First-principles data

r²SCAN gives C14 FeBe2 (P63/mmc) (remark: without LO-TO splitting) a highest phonon wavenumber at q = 0 (without LO–TO splitting) of 891 cm⁻¹.
r²SCAN predicts that RuSi4P4 (P1) (remark: without LO-TO splitting) has a highest phonon wavenumber at q = 0 (without LO–TO splitting) of 523 cm⁻¹.
r²SCAN predicts that ZrTi2Pt4Sb4 (I-42m) (remark: without LO-TO splitting) has a highest phonon wavenumber at q = 0 (without LO–TO splitting) of 265 cm⁻¹.
HSE gives A15 Nb3Rh (+1% uniaxial strain along [110]) (remark: without LO-TO splitting) a highest phonon wavenumber at q = 0 (without LO–TO splitting) of 326 cm⁻¹.
GGA-PBEsol gives YZrB4 (P6/mmm) (remark: without LO-TO splitting) a highest phonon wavenumber at q = 0 (without LO–TO splitting) of 746 cm⁻¹.
MACE-MPA-0 (machine-learned potential) gives Pr2Zr2O5S2 (I4/mmm) (remark: without LO-TO splitting) a highest phonon wavenumber at q = 0 (without LO–TO splitting) of 830 cm⁻¹.
In the lab, PbTe (Fm-3m) shows a highest zone-centre phonon of 18 cm⁻¹ (rock salt, 5 K, optical spectroscopy). SevenNet-0 (machine-learned potential) predicts that rock-salt lead(II) telluride (remark: without LO-TO splitting) has a highest phonon wavenumber at q = 0 (without LO–TO splitting) of 49 cm⁻¹.
Experiment gives SrSe (Fm-3m) a zone-centre TO phonon of 141 cm⁻¹. r²SCAN+rVV10 predicts that rock-salt SrSe (Fm-3m) (remark: without LO-TO splitting) has a highest phonon wavenumber at q = 0 (without LO–TO splitting) of 141 cm⁻¹.
r²SCAN predicts that Ba3HfF10 (Cmcm) (remark: without LO-TO splitting) has a highest phonon wavenumber at q = 0 (without LO–TO splitting) of 544 cm⁻¹.
r²SCAN gives Zn7S2Te5 (R3m) (remark: without LO-TO splitting) a highest phonon wavenumber at q = 0 (without LO–TO splitting) of 320 cm⁻¹.
GGA-PBEsol gives La2Fe2O3S2 (I4/mmm) (remark: without LO-TO splitting) a highest phonon wavenumber at q = 0 (without LO–TO splitting) of 503 cm⁻¹.
r²SCAN predicts that MgPd3Au2 (P-3m1) (on the lattice of MgPd3Cu2) (remark: without LO-TO splitting) has a highest phonon wavenumber at q = 0 (without LO–TO splitting) of 311 cm⁻¹.